ZrSn₃S₈ (C2/m), 2D sheet, 2-layer-thick film by rev-vdW-DF2 -> cleavage energy 0.30 J/m²
rhombohedral antimony (R3̄m), under uniaxial strain of +1% in the [11̄00] direction, other dimensions fixed by PBEsol -> mean distance to the nearest neighbour 2.929 Å, shortest distance from Sb to its first shell of neighbours 2.929 Å, longest distance from Sb to its first shell of neighbours 3.328 Å
Mn₂Ir₃(CN)₇ (Cm) by r²SCAN -> largest atomic moment 3.91 μB, magnetisation 0.00 T, size of the spin polarisation at Fermi level 0.0 %, lead of parallel spins over the best other order -34.8 meV per magnetic atom
LaHfTa₅Mo₃ (P4/nmm) by r²SCAN -> volume 19.3 Å³ per atom
ZrTe2 (P-3m1), +2% biaxial strain in the (0001) plane by optB88-vdW -> lowest optical phonon at the zone centre (negative if imaginary) 98.69 cm⁻¹
Hf(HPO₃)₂ (P3̄m1) by r2SCAN+rVV10 -> density 4.18 g/cm³, energy above competing phases -20 meV/atom, cohesive energy 5.59 eV/atom
cubic aluminum arsenide, uniaxially strained by -1% along [111] by PBEsol -> volume 22.7 Å³ per atom [experiment: unstrained AlAs (F-43m): volume = 22.67 Å³/atom (diffraction)]
rutile ferrous fluoride by r2SCAN+U fit to orders -> magnon bandwidth by the fit to orders 11 meV, Curie-Weiss temperature by the fit to orders -73 K, magnon speed by the fit to orders 3.3 km/s, mean-field Néel temperature by the fit to orders 76 K [experiment: highest magnon energy = 9.79 meV (by inelastic neutron scattering), Curie-Weiss temperature = -117 K (rutile, Curie-Weiss fit above about 100 K)]